Formula	Space group	System	measured	Functional	Remark	Result
InAsO4	P3121	-	-	DFT (PBEsol)	-	density 4.63 g/cm³
EuMg	Pm-3m	-	-	DFT (PBE)	-	net moment 0.0 μB per atom
YTiPO	P4/nmm	-	-	the learned potential PET-MAD, at its own relaxed structure and not DFT's	-	volume in a learned potential, at its own relaxed structure 16.66 Å³ per atom; formation energy in a learned potential, at its own relaxed structures -2.322 eV per atom; energy above rivals in a learned potential, at its own relaxed structures 149 meV per atom
ScNi	Pm-3m	under an applied pressure of 8 GPa	-	DFT-LDA	-	density of states within about 0.2 eV of the Fermi level 0.593 states/eV per atom; mean Fermi velocity 6.440 10⁵ m/s
Lu2ScGa5O12	I41/acd	-	-	r2SCAN meta-GGA	-	volume 11 Å³ per atom
bromargyrite (silver(I) bromide)	-	-	volume 24.07 Å³/atom (diffraction)	DFT (PBEsol)	-	volume 23 Å³ per atom
BiAlBr6	P-1	-	-	r²SCAN+rVV10	-	theoretical least direct gap 3.04 eV
ZnGa2TiN4	P21	-	-	Boltzmann equation in r²SCAN	-	mean lattice thermal conductivity at 300 K by the Boltzmann equation in r2SCAN 42.99 W/(m K); ratio of the best direction's lattice thermal conductivity to the worst's at 300 K by the Boltzmann equation in r2SCAN 1.42; lattice thermal conductivity in r2SCAN at 300 K in the worst direction 34.20 W/(m K); mean width of the phonons, as a share of their frequency, at 300 K by the Boltzmann equation in r2SCAN 0.7 %
GaAs grown at 900 °C with anion share 0.4, incorporating 40% GaP and 10^18.25 beryllium atoms per cm³	-	-	-	our DFT code (r²SCAN)	-	log10 of the holes per cm³ 18.18; supersaturation -0.987 eV
YSc3Al2N6	P3m1	P3m1 site ordering, fraction of unlike pairs = 17%	-	DFT (PBE)	-	volume 11 Å³ per atom
tin tetrafluoride	I4/mmm	2D sheet, layer count 4	-	MACE-MPA-0+D3(BJ) (machine-learned potential)	-	cleavage energy 0.2 J/m²
K2BaO2	P42/nmc	-	-	HSE06 hybrid DFT	-	volume 24 Å³ per atom
Sn2AsS	R-3m	-	-	r2SCAN meta-GGA	-	density 5.98 g/cm³; energy above competing phases 98 meV/atom; states at Fermi level 0.47 per eV per atom
Ga2SiHSe2	P-3m1	-	-	r²SCAN+rVV10	-	net moment 0.0 μB per atom
K3MnAs2	Ibam	-	-	r2SCAN meta-GGA	-	volume 32 Å³ per atom
BaGa2H2	P-3m1	-	-	DFT (PBEsol)	-	lowest optical phonon at the zone centre (negative if imaginary) 102.3 cm⁻¹
CaBe2N2	I4/mcm	-	-	an optimally tuned hybrid	-	theoretical band gap 4.2 eV
CrTiO3	C2	-	-	r²SCAN+U	-	net moment 0.0 μB per atom
ThOS	P4/nmm	-	-	r2SCAN meta-GGA	-	net moment 0.0 μB per atom
NaScTe2	I41/amd	-	-	r2SCAN meta-GGA	-	electronic permittivity 9.12; lowest optical vibration 46 cm⁻¹; highest vibration at Γ, with the longitudinal shift 256 cm⁻¹; largest principal refractive index 3.05; largest principal Born charge of Sc 4.75 e
ZnTe, doped with 10^20.2 cm⁻³ As, grown at 900 °C with anion share 0.23 and 10^−1 bar of hydrogen, annealed at 500 °C	-	-	-	VASP (PBEsol with hybrid band edges)	-	log10 of the holes per cm³ 20.00; log10 of the compensating charge per cm³ 19.68; supersaturation 0.363 eV
AlBP2	P-4m2	under an applied pressure of 5 GPa	-	PET-OMAD-S (machine-learned potential)	-	volume 15 Å³ per atom
BeO	P42/mnm	-	-	r2SCAN meta-GGA	doubtful: it includes the strain energy of another functional's geometry	energy relative to the wurtzite structure 15.93 meV/atom
HgTaS2	P63/mmc	-	-	r²SCAN, for the best-conducting or the mean polarisation	-	energy of the lowest plasmon for the best-conducting or the mean polarisation 1.38 eV